First-principles data

We ran AM05 on cubic CrPb4 [Im-3m, cubic] (remark: not the ground state) and found that its volume is 28 Å³/atom.

We ran r²SCAN+U on orthorhombic LiLa4CoO8 [Cmmm, orthorhombic] and found that its volume is 13 Å³/atom.

When Mg4NiSb [Immm] is calculated with r²SCAN, the volume is 21 Å³/atom.

We ran HSEsol on tetragonal PdAuIn4 [P4/mmm, tetragonal] and found that its volume is 22 Å³/atom.

When monoclinic Na2Np2VS6 [C2/m, monoclinic] is calculated with r²SCAN, the volume is 24 Å³/atom.

When orthorhombic BeCd3Te4 [Amm2, orthorhombic] is calculated with LDA, the volume is 30 Å³/atom.

We ran r²SCAN on monoclinic Tl2TiCl2F4 [C2/m, monoclinic] and found that its volume is 20 Å³/atom.

When MgS (Fm-3m) is measured, the volume is 17.61 Å³/atom (diffraction). When rock-salt MgS is calculated with PET-OMAD-S (machine-learned potential), the volume is 17 Å³/atom.

We ran r²SCAN on monoclinic Ag2Cu3F10 [C2/m, monoclinic] and found that its volume is 12 Å³/atom.

We ran r²SCAN on orthorhombic Ta2NiIrP2 [Pmn21, orthorhombic] ((2,2) superlattice) and found that its volume is 14 Å³/atom.

When rhombohedral Na2Sr2Ti9V2TcO28 [R-3, rhombohedral] is calculated with r²SCAN+U, the volume is 11 Å³/atom.

We ran r²SCAN+rVV10 on NbS3-I [P-1] and found that its volume is 19 Å³/atom.

We ran r²SCAN on tetragonal YMo5 [P4/mmm, tetragonal] and found that its volume is 18 Å³/atom.

In experiments on CdSiO3 (P21/c), the volume is 12.62 Å³/atom (293 K, diffraction). When parawollastonite-type CdSiO3 is calculated with vdW-DF3-opt2, the volume is 13 Å³/atom.

We ran r²SCAN on orthorhombic Sr2SnS5 [P21212, orthorhombic] and found that its volume is 24 Å³/atom.

When cubic TaSi [P213, cubic] is calculated with HSE06, the volume is 16 Å³/atom.